Calculated properties

At the r²SCAN level, ScIr2Si2 (I4/mmm, No. 139) shows a bulk resistivity times mean free path along the axis where the product is largest of 19.4 ×10⁻¹⁶ Ω m².

At the rVV10 level, Mg2MnI6 (C2/m, No. 12) shows a lowest optical phonon frequency at Γ (imaginary shown as negative) of 43.34 1/cm.

At the r²SCAN + SOC level, holes in Bi3TaO7 (C2221) shows a thermopower S with 1e+18 carriers/cm³ at 300 K of 699 μV K⁻¹, a thermopower S with 1e+19 carriers/cm³ at 300 K of 501 μV K⁻¹, a thermopower S with 1e+20 carriers/cm³ at 300 K of 306 μV K⁻¹ and a thermopower S with 1e+21 carriers/cm³ at 300 K of 125 μV K⁻¹.

When unstrained LaAlO3 (R-3c) is measured, the volume is 10.85 Å³/atom (diffraction). At the r²SCAN level, rhombohedral LaAlO3 (R-3c, No. 167) (under biaxial strain of -3% in the (0001) plane) shows a volume of 10.4 Å^3/atom.

According to r²SCAN, Zr2NiGa3 (Cm, No. 8) has a bare plasma frequency ω_pl of 3.29 eV, an rms electron group velocity at E_F of 3.90 ×10⁵ m/s, a ρ·λ of 18.3 ×10⁻¹⁶ Ω m², a ħω_p,min of 2.92 eV, a maximum plasma frequency of 3.86 eV and a resistivity–mean free path product along the best axis of 13.6 ×10⁻¹⁶ Ω m².

At the r²SCAN+rVV10 level, BiCuVO5 (P21/c) shows a computed smallest direct gap of 1.44 eV.

According to SevenNet-l3i5 (machine-learned potential), Ti2CrH2 (I4/mmm, No. 139) has a lowest optical phonon frequency at Γ (imaginary shown as negative) of 188.5 1/cm.

According to GW (G₀W₀@r²SCAN), K2NaInF6 (Fm-3m) has a computed energy gap of 9.61 eV.

At the r²SCAN level, V6Au2CN (P4/mmm, No. 123) shows a PDOS(E_F) of vanadium 3d orbitals per eV per atom of V of 0.61, a PDOS(E_F) of gold 5d orbitals per eV per atom of Au of 0.087, a PDOS(E_F) of carbon 2p orbitals per eV per atom of C of 0.042 and a PDOS(E_F) of nitrogen 2p orbitals per eV per atom of N of 0.066.

According to r²SCAN+D3, β-LiGaO2 has a heat of formation of -2.25 eV/atom.

According to r²SCAN+rVV10 shifted to the HSE06 gap, NaNdTe2 (R-3m, No. 166) (remark: 4f levels left out) has a computed excess of the optical onset over the energy gap of 1.03 eV, an absorption threshold for vertical transitions at α = 10 μm⁻¹ of 2.77 eV, an absorption coefficient at 589 nm from direct transitions of 0.00 per μm and a maximum theoretical PV efficiency for a 0.5-micrometer-thick absorber (direct absorption only) of 4.6 %.

At the r²SCAN level, CuBSeS (Cc, No. 9) (remark: signs depend on the cell's orientation) shows a r21 Pockels coefficient of 0.13 pm/V, a r31 Pockels coefficient of 0.09 pm/V, a r53 Pockels coefficient of 0.09 pm/V and a r33 Pockels coefficient of 0.07 pm/V.

According to r²SCAN+rVV10, the BaSrC3 (010) surface (P21/m, No. 11) has a surface energy γ of 0.60 J m-2.

According to GFN1-xTB (tight binding), B2NP (P-4m2) has an orientationally averaged effective hole mass (harmonic average) of 0.402 m_0, a shear modulus (VRH average) of 190.8 GPa, a polycrystalline Young's modulus (Hill) of 450.6 GPa, an elastic stiffness c11 of 512.4 GPa and an elastic stiffness c12 of 48.36 GPa.

At the r²SCAN level, the (101) surface of MgSiAs2 (P41212) (remark: may be polar) shows a surface energy γ of 0.67 J m-2.

According to GGA-PBEsol, Zn5S4Te (R3m, No. 160) (at a pressure of 4.5 GPa) has a lowest optical phonon frequency at Γ (imaginary shown as negative) of 30.97 1/cm.

At the r²SCAN level, ScRuGe (P-62m, No. 189) shows a position of the reflectivity dip of 540 nm and a R at the reflectance dip of 45 %.

According to r²SCAN, NdMgNi4 (F-43m, No. 216) has a B_0 of 126 GPa.

According to HSE, Rb3BiPu2O9 (P3m1, No. 156) has a computed smallest direct gap of 2.36 eV.

At the r²SCAN level, AgInF4 (C2/c) shows a F 2p electron count per atom (filled states) of 5.6 and an occupied F 2p band center relative to the valence band maximum of -4.16 eV.

According to r²SCAN+rVV10, Cs2Cu2TiS4 (P42/mcm, No. 132) has a distance to the convex hull of 0.0 meV per atom, an atomisation energy per atom of 4.28 eV/atom and a theoretical density of 4.35 g/cm3.

According to r²SCAN+D3(BJ), Hf2VS2Se4 (P-3m1, No. 164) (uniaxial strain ε = +0.8% along [0001]) has a volume of 22.8 Å^3/atom.

At the r²SCAN level, SrLa2O4 (Pnma, No. 62) shows a distance to the convex hull of 43 meV per atom, an atomisation energy per atom of 6.44 eV/atom and a theoretical density of 6.11 g/cm3.

Measurements on unstrained BaO (NaCl type, Fm-3m) find a smallest direct gap of 3.98 eV (single crystal, 2 K, direct gap at X point). At the HSE level, NaCl-type BaO (under biaxial strain of -2.4% in the (001) plane) shows a computed minimum direct band gap of 3.052 eV.

In the lab, HfPd3 (P63/mmc) shows a formation enthalpy of -354 kJ/mol, or -0.9172 eV/atom (powder, direct synthesis calorimetry). At the vdW-DF-cx level, D024 HfPd3 (P63/mmc, No. 194) shows a heat of formation of -0.91 eV/atom.

At the HSE level, B vacancy in Ba6SrZr(BO3)6 (R-3) shows a (1+/2+) defect level above the top of the valence band of 0.44 eV, a (1+/2+) defect level below the bottom of the conduction band of 5.44 eV, a (0/1+) defect level above the top of the valence band of 1.47 eV, a (0/1+) defect level below the bottom of the conduction band of 4.40 eV, a (1−/0) defect level above the top of the valence band of 2.44 eV and a (1−/0) defect level below the bottom of the conduction band of 3.44 eV.

At the r²SCAN+DMFT at 600 K with a fixed double counting, paramagnetic level, Ni2Rh2Zn (I4/mmm) (double counting: fixed, bands: r2scan, kelvin: 600) shows a PM-state E_gap (DMFT) of 0.0 eV and a largest equal-time local moment along one axis in DMFT of 1.16 Bohr magnetons.

At the r²SCAN level, Ca2Cu15Al2 (R-3m, No. 166) shows a reflectance (λ = 450 nm) of 62 %, a reflectance (λ = 550 nm) of 68 %, a reflectance (λ = 633 nm) of 72 % and a reflectance (λ = 650 nm) of 74 %.

According to GGA-PBEsol, Mg2HgZnS4 (P3m1, No. 156) has a B_0 of 62 GPa.

At the r²SCAN level, TlYV2O8 (I-4m2, No. 119) shows a m*_DOS (electrons) of 1.5 m_0, an effective density of states for electrons at T = 300 K of 4.6e+19 per cm³, a splitting between the lowest and second-lowest conduction bands of 1.33 eV, an effective mass (holes) of 4.3 m_0, a hole density-of-states effective mass of 4.3 m_0 and an effective density of states at the valence band edge at 300 K of 2.3e+20 per cm³.

At the r²SCAN + SOC level, electrons in the conduction band of YbCdSn (P-62m, No. 189) (remark: The undoped crystal's own electrons and holes change the coefficient by 10 μV/K or more up to 10²⁰ per cm³ at 300 K, up to 10²¹ at 600 K and up to 10²¹ at 900 K, and the second set's often at heavier doping and lower temperature too. Those values hang on the overlap, and on giving electrons and holes the same relaxation time. r2SCAN can close a real gap) shows a thermopower S with 1e+18 carriers/cm³ at 600 K of -126 μV K⁻¹, a thermopower S with 1e+19 carriers/cm³ at 600 K of -126 μV K⁻¹, a thermopower S with 1e+20 carriers/cm³ at 600 K of -124 μV K⁻¹ and a thermopower S with 1e+21 carriers/cm³ at 600 K of -102 μV K⁻¹.

According to r²SCAN+rVV10, Te2SeO7 (Pmn21, No. 31) has an O 2p electron count per atom (filled states) of 4.9 and an occupied O 2p band center relative to the valence band maximum of -3.05 eV.